Simulation summary

With r²SCAN+U, we obtain for PuNaCl6 [No. 225] an average volume per atom of 37.7 Å3/atom. Calculations on GaAl3N3P [Amm2] (-1% uniaxial strain along [010]) with DFT (PBEsol) yield an average volume per atom of 12.7 Å3/atom. With r²SCAN+rVV10, we obtain for Fr2HBr [No. 166] an average volume per atom of 41.1 Å3/atom. With r2SCAN meta-GGA, we obtain for ZrSn3F10 [Cmcm] an average volume per atom of 14.9 Å3/atom. Calculations on Hf2Tb2O5S2 [No. 139] with r2SCAN meta-GGA yield an average volume per atom of 16.5 Å3/atom. Calculations on Ga5Sb3As2 [No. 5] with DFT (PBEsol) yield an average volume per atom of 26.1 Å3/atom. Calculations on defect chalcopyrite Ga2HgS4 with PET-OMat-S (machine-learned potential) yield an average volume per atom of 23.7 Å3/atom. When it is measured, the volume is 22.21 Å³/atom (diffraction). Calculations on L12 GaFe3 with rSCAN yield an average volume per atom of 12.0 Å3/atom. As measured, it has a volume of 12.67 Å³/atom (diffraction). Calculations on Nb2CoIrPd8 [P-4m2] with SevenNet-l3i5 (machine-learned potential) yield an average volume per atom of 16.0 Å3/atom. Calculations on Be2Cd3Se4Te [No. 44] with PET-OMAD-S (machine-learned potential) yield an average volume per atom of 23.9 Å3/atom. Calculations on Zn3Mo [No. 221] with DFT (PBEsol) yield an average volume per atom of 13.8 Å3/atom. With DFT (PBEsol), we obtain for Ag2ZnBr4 [I-4] an average volume per atom of 28.1 Å3/atom. With revTPSS, we obtain for GeSi2 [No. 74] (-1% strain applied along the [010] axis) an average volume per atom of 20.9 Å3/atom. Calculations on Na6K3SbAs2O12 [No. 23] with r2SCAN meta-GGA yield an average volume per atom of 15.3 Å3/atom. Calculations on Sn3As3P [No. 199] with r²SCAN+rVV10 yield an average volume per atom of 26.8 Å3/atom. With r²SCAN+U, we obtain for C16H12K2N4O22U [No. 2] an average volume per atom of 11.5 Å3/atom. Calculations on Au2Ru3Sc6 [No. 71] with DFT (PBEsol) yield an average volume per atom of 18.0 Å3/atom. Calculations on WMoSr2O8 [No. 82] with DFT (PBEsol) yield an average volume per atom of 14.5 Å3/atom. Calculations on ZrCaP [No. 129] with r2SCAN meta-GGA yield an average volume per atom of 22.1 Å3/atom. With DFT (PBEsol), we obtain for Sn3Ir2 [No. 194] an average volume per atom of 20.4 Å3/atom. Calculations on InLuEr [No. 194] with r2SCAN meta-GGA yield an average volume per atom of 26.5 Å3/atom. Calculations on CoNiY2O6 [No. 148] with r²SCAN+U yield an average volume per atom of 10.6 Å3/atom. Calculations on Mg3ZnGa2 [Cmmm] with r2SCAN meta-GGA yield an average volume per atom of 18.1 Å3/atom. Calculations on Sn3PbS3Se [Cm] with DFT (PBEsol) yield an average volume per atom of 24.8 Å3/atom.